We ran an estimate of Ce³⁺'s light (r2SCAN+U ΔSCF and a learned potential's force constants, scaled to measurement) on CaAl2S4 (calcium thioaluminate) [Fddd] and found that its estimated E_em (Ce³⁺, 5d→4f) is 2.90 eV.

We ran an estimate of Ce³⁺'s light (PBEsol ΔSCF and a learned potential's force constants, scaled to measurement) on Ca3GeSi2O9 [P-1] and found that its estimated E_em (Ce³⁺, 5d→4f) is 3.39 eV.